Computed values

tetragonal Rb<sub>4</sub>OBr<sub>2</sub> in I4/mmm, No. 139 by DFT (r2SCAN) => volume 36.6 Å³ per atom; vs expt.: volume = 36.52 Å³/atom (diffraction)
trigonal Ti<sub>8</sub>C<sub>3</sub>As<sub>2</sub>N<sub>3</sub> in P-3m1, No. 164 by DFT (r2SCAN) => volume 11.3 Å³ per atom
tetragonal MnPd<sub>2</sub>Ga in I4/mmm, No. 139 by DFT (r2SCAN) => volume 14.6 Å³ per atom
rhombohedral Ba<sub>2</sub>YBiO<sub>6</sub> in R-3, No. 148 by hybrid DFT (HSE06) => volume 15.7 Å³ per atom; vs expt.: Ba2YBiO6 (Fm-3m): volume = 15.73 Å³/atom (diffraction)
monoclinic Ti<sub>2</sub>Ta<sub>8</sub>Ru in C2/m, No. 12 by DFT (r2SCAN) => volume 17.3 Å³ per atom
orthorhombic MgHf<sub>2</sub>N<sub>3</sub> in Immm, No. 71 by DFT (r2SCAN) => volume 11.2 Å³ per atom
monoclinic K<sub>2</sub>CeScTe<sub>4</sub> in P2/m, No. 10 by r²SCAN+rVV10 => volume 34.9 Å³ per atom
Ba4Mn3O12Y in R-3m, #166 by DFT (r2SCAN) => volume 13.8 Å³ per atom
rhombohedral Ta<sub>3</sub>WSi<sub>3</sub> in R3m, No. 160 by DFT (r2SCAN) => volume 17.0 Å³ per atom
Ge3Si in P-4m2 by DFT (r2SCAN) => volume 22.0 Å³ per atom
monoclinic Ba<sub>3</sub>In<sub>2</sub>As<sub>3</sub>P in C2, No. 5 by DFT (r2SCAN) => volume 32.1 Å³ per atom
Zr2As in I4/mmm, at 4 GPa by hybrid DFT (HSE06) => volume 18.9 Å³ per atom
tetragonal MgCe<sub>6</sub>Sn in P4/mmm, No. 123 by DFT (r2SCAN) (remark: doubtful) => volume 28.7 Å³ per atom
orthorhombic HfWTi<sub>2</sub>Si<sub>4</sub> in Pmm2, No. 25 by DFT (r2SCAN) => volume 15.4 Å³ per atom
tetragonal Ba<sub>4</sub>Sc<sub>4</sub>As<sub>3</sub>P in I4mm, No. 107 by DFT (PBEsol) => volume 31.5 Å³ per atom
orthorhombic Al<sub>2</sub>Ga<sub>2</sub>P<sub>2</sub>BiSb in Pmm2, No. 25 by HISS => volume 24.7 Å³ per atom